compound, space group, system, functional, electronic heat capacity coefficient γ [mJ/(mol K²)], observed
Ti3PtN, "Pm-3m, No. 221", using the Cr3PtN cell parameters, PBEsol+DMFT, 6.925, -
Ti2CuAl3, "R-3m, No. 166", (11-20)-plane biaxial strain: +1.5%, PBEsol+DMFT, 18.774, -
BaFe2Si, "P63/mmc, No. 194", -, PBEsol+DMFT, 38.660, -
TiTa2Fe3, "P4/mmm, No. 123", -, PBEsol+DMFT, 38.832, -
CoRhAs2, "Pmc21, No. 26", -, PBEsol+DMFT, 4.960, -
TiV3C2AsP, Cm, -, PBEsol+DMFT, 8.072, -
(110) ScTi2Co3 surface, "P4/mmm, No. 123", film thickness 8.4 Å, PBEsol+DMFT, 14.910, -
CuAgIrBr6, R3, -2.4% biaxial strain in the (0001) plane, PBEsol+DMFT, 26.649, -
MgNiIn, I4mm, on the lattice of MgPtIn, PBEsol+DMFT, 3.771, -
Mn6Si3Ge, "R3m, No. 160", at 3 GPa, PBEsol+DMFT, 93.09, -
(110) Cs2TlRuF6 surface, "Fm-3m, No. 225", film thickness 9.8 Å, PBEsol+DMFT, 41.54, -
NbIr, -, "(101) surface slab, approximately 9 Å thick, with V on the outermost Nb sites", PBEsol+DMFT, 9.436, -
HfZrV2Se8, "P2/m, No. 10", at 2 GPa, PBEsol+DMFT, 49.42, -
NbCo6Ag5, "Cmmm, No. 65", -, PBEsol+DMFT, 216.5, -
VGaRu2, "P4/mmm, No. 123", -, PBEsol+DMFT, 4.720, -
Rh2Pt7, Fmmm, on the lattice of Co2Pt7, PBEsol+DMFT, 47.583, -
HfTiN, "P4/nmm, No. 129", -, PBEsol+DMFT, 3.900, -
Ti2WAl2Ga, "C2/m, No. 12", -, PBEsol+DMFT, 11.520, -
Z phase (TaCrN), -, "(100)-oriented surface, film thickness 6.0 Å", PBEsol+DMFT, 9.759, -
Fe2Cu4Al5In3, "C2, No. 5", -, PBEsol+DMFT, 57.01, -
RbCuCl3 (rubidium copper trichloride), "I4/mcm, No. 140", -, PBEsol+DMFT, 1.830, -
W2RuNi, "P4/mmm, No. 123", -, PBEsol+DMFT, 6.168, -
CaRhN, P42/mmc, -, PBEsol+DMFT, 4.020, -
RuIrO4, Cmmm, "(010) surface, 9.5 Å film", PBEsol+DMFT, 13.734, -
B27 iron monoboride (FeB), -, -, PBEsol+DMFT, 19.968, Sommerfeld coefficient = 10.33 mJ/(mol K²)
Mg2Ni2Al, Immm, -, PBEsol+DMFT, 5.920, -
YRu3AlP, "P-6m2, No. 187", -, PBEsol+DMFT, 16.998, -
NiAs-type palladium monotelluride (PdTe), -, -, PBEsol+DMFT, 2.736, "Sommerfeld coefficient = 6.3 mJ/(mol K²) (below 10 K, from the heat capacity, on a polycrystal)"
ScRu2Sb2, "I4/mmm, No. 139", -, PBEsol+DMFT, 7.365, -
Zr2TaRh, "P4/mmm, No. 123", -, PBEsol+DMFT, 8.556, -
(11-20) Ti2Cr2CN3 surface, "R-3m, No. 166", film thickness 4.4 Å, PBEsol+DMFT, 24.336, -
BaVO2H, "P4/mmm, No. 123", using the SrVO2H cell parameters, PBEsol+DMFT, 30.530, -